Computed values

Task: estimate the r²SCAN+rVV10 result for Cu3(SeO3)2Br2 [C2/m].
Answer: calculated least direct gap 0.98 eV

Q: What does HSE give for Ba2Ca3O(O2)4 [C2]?
A: The calculated least direct gap is 5.50 eV and the calculated band gap with spin-orbit coupling is 5.39 eV.

Q: What does HSE give for Ag2Ga2TeS3 [C2]?
A: The calculated least direct gap is 1.91 eV.

Task: estimate the HSE result for Cs2O (cesium oxide) [Fm-3m].
Answer: calculated least direct gap 2.96 eV
Experiment gives Cs2O (R-3m) a smallest direct gap of 2.2 eV (powder, 4.2 K, optical absorption).

Q: What does HSE give for NH4NaMnP2O7·3H2O [Cc]?
A: The calculated least direct gap is 5.36 eV.

Q: What does HSE give for Cs2HgS2 [Pbam]?
A: The calculated least direct gap is 3.34 eV, the calculated band gap with spin-orbit coupling is 3.29 eV and the calculated least direct gap with spin-orbit coupling is 3.36 eV.

Q: What does HSE give for ZnN2H4Te [P21]?
A: The calculated least direct gap is 3.34 eV.

Task: estimate the HSE06+D3 result for α-lithium orthoborate.
Answer: calculated least direct gap 7.61 eV

Q: What does HSE give for C9H18N2O4 [P21]?
A: The calculated least direct gap is 6.38 eV and the calculated band gap with spin-orbit coupling is 6.18 eV.

Q: What does HSE give for Na3PaF8 [Pm-3m]?
A: The calculated least direct gap is 6.65 eV, the calculated band gap with spin-orbit coupling is 6.46 eV and the calculated least direct gap with spin-orbit coupling is 6.51 eV.

Q: What does HSE give for C6H6Br3N [P21/m]?
A: The calculated least direct gap is 4.52 eV and the calculated band gap with spin-orbit coupling is 4.51 eV.

Task: estimate the r²SCAN result for Ba3Mo2As4 [P-43m].
Answer: calculated least direct gap 0.65 eV

Q: What does HSE give for MoF5 (molybdenum pentafluoride) [C2/m]?
A: The calculated least direct gap is 2.42 eV.

Q: What does HSE give for lammerite-beta (Cu3(AsO4)2) [P21/c]?
A: The calculated least direct gap is 3.60 eV.

Task: estimate the HSE result for K6H2ICl3 [C2/m].
Answer: calculated least direct gap 4.78 eV, calculated band gap with spin-orbit coupling 4.69 eV and calculated least direct gap with spin-orbit coupling 4.77 eV

Task: estimate the HSE result for Cs2CaCuBr5 [Cmc21].
Answer: calculated least direct gap 3.82 eV and calculated band gap with spin-orbit coupling 3.79 eV